First-principles data

Formula & Symmetry & Theory & Remark & Formation energy per atom [eV/atom] & observed \\
\hline
SrBa2PbTeSe3 & Pm & vdW-DF3-opt1 & - & -1.6 & - \\
Hf5Cu & P4/mmm & PBEsol & - & 0.0 & - \\
NaYTe4O10 & P42/nbc & r2SCAN+rVV10 & - & -1.7 & - \\
SrHfO3 & P4mm & PBEsol & - & -3.5 & SrHfO3 (Pnma): formation enthalpy -1784 kJ/mol (298 K, Kubaschewski's thermochemical tables) \\
filled skutterudite CeRu4P12 & - & revPBE+D3 & - & -0.8 & - \\
ZrRh2Zn & Fm-3m & r2SCAN & - & -0.8 & - \\
TiCoAs & Pnma & r2SCAN & - & -0.8 & - \\
KNb8O14 & Pbam & r2SCAN & - & -2.7 & - \\
SiTe & R3m & r2SCAN+rVV10 & - & 0.2 & - \\
Ti4NbV3Si4 & I-42m & SevenNet-l3i5 (machine-learned potential) & - & -0.6 & - \\
Sr4CaO5 & P3m1 & r2SCAN & - & -2.9 & - \\
Rb2PuI2Br4 & C2/m & r2SCAN+U & - & -1.7 & - \\
K3Sc2TiTe6 & C2/m & r2SCAN+rVV10 & - & -1.3 & - \\
AgHI & C2/m & r2SCAN+rVV10 & - & -0.2 & - \\
YCu2Al2 & I4/mmm & r2SCAN & - & -0.5 & - \\
Ag5TiS4 & P2_1/c & r2SCAN+rVV10 & - & -0.5 & - \\
Cu2Sb-type Mn2Sb & - & PBE0 & - & -0.2 & formation enthalpy -27.6 kJ/mol (powder, 298 K, high-temperature direct synthesis calorimetry) \\
CeCu6O8I & Fm-3m & r2SCAN & - & -1.3 & - \\
NiCo3Al4 & P4/mmm & PET-OMat-S (machine-learned potential) & - & -0.6 & - \\
Ca2OBrF & C2/m & r2SCAN & - & -3.2 & - \\
BaPbUCoO6 & P4/nmm & HSE06 & doubtful: it includes the strain energy of another functional's geometry & -2.4 & - \\
Ca2MnI6 & R-3 & rVV10 & - & -1.6 & - \\
AgAuIn2Bi2 & F222 & r2SCAN+SOC & - & 0.0 & - \\
Cr3Ru & P4/mmm & PBEsol & - & 0.1 & - \\
Pd3Cu2In & Cmmm & r2SCAN & - & -0.3 & - \\
AgCuZnSiTe4 & I-4 & r2SCAN & - & -0.2 & - \\
CrRh3Ir6 & P2_1/m & r2SCAN & - & -0.1 & - \\
CoPt4 & I4/mmm & r2SCAN & - & -0.1 & - \\
RbFeO3 & Pnma & r2SCAN & - & -1.4 & - \\
CoIrGe2 & P2_1 & optB88-vdW & doubtful: it includes the strain energy of another functional's geometry & -0.1 & - \\
Pb3Bi2Se2S4 & R-3m & r2SCAN+rVV10 & - & -0.6 & - \\
SrCaW2O8 & I-4 & r2SCAN & - & -2.9 & - \\